DFT results

We ran r2SCAN on SmNi₄Sn₂ in #140 and found that its mean atomic volume is 16.2 Å³ per atom.
We ran SevenNet-l3i5 (machine-learned potential) on PbO₂ (lead(IV) oxide) in #141 and found that its mean atomic volume is 16.8 Å³ per atom. Experiment gives PbO2 (P42/mnm) a volume of 13.88 Å³/atom (diffraction).
When K₂Hg(NO₃)₂ in #12 is calculated with r2SCAN, the mean atomic volume is 19.8 Å³ per atom.
When V₂Pd in #129 (at 2 GPa) is calculated with PET-OMat-S (machine-learned potential), the mean atomic volume is 13.9 Å³ per atom.
We ran r2SCAN on IrZn₁₅ in #187 and found that its mean atomic volume is 13.9 Å³ per atom.
When NaHf₂N₃ in #63 is calculated with r2SCAN, the mean atomic volume is 14.5 Å³ per atom.
We ran PBEsol on CoCu₂Ni in #12 and found that its mean atomic volume is 10.8 Å³ per atom.
When MgZn₂S₃ in #119 (at 3 GPa) is calculated with PBEsol, the mean atomic volume is 19.5 Å³ per atom.
We ran HISS on CuPt-ordered InSb₀.₅As₀.₅ and found that its mean atomic volume is 31.0 Å³ per atom.
We ran HSE06+D3 on CdSiP₂ (cadmium silicon phosphide) in #122 and found that its mean atomic volume is 20.5 Å³ per atom.
We ran PET-MAD-S 1.6 (machine-learned potential) on ordered Hg₀.₅Zn₀.₅Se in #8 (+1.5% uniaxial strain along [11-20]) and found that its mean atomic volume is 26.2 Å³ per atom.
When C4H8N2O3 in P21 (at 3 GPa) is calculated with r2SCAN+D3(BJ), the mean atomic volume is 7.1 Å³ per atom. In the lab, C4H8N2O3 (P21) at ambient pressure shows a volume of 8.03 Å³/atom (90 K, diffraction).
We ran r2SCAN on La3ScSn2 in Immm and found that its mean atomic volume is 32.3 Å³ per atom.
We ran GFN1-xTB (tight binding) on Si₇C in #25 (-1.6% uniaxial strain along [100]) and found that its mean atomic volume is 18.7 Å³ per atom.
We ran HISS on TaNb₂Mo₁₃ in #123 and found that its mean atomic volume is 15.7 Å³ per atom.
We ran r2SCAN+rVV10 on C₇H₁₂O₂ in #4 and found that its mean atomic volume is 8.1 Å³ per atom. In the lab, it shows a volume of 8.64 Å³/atom (150 K, diffraction).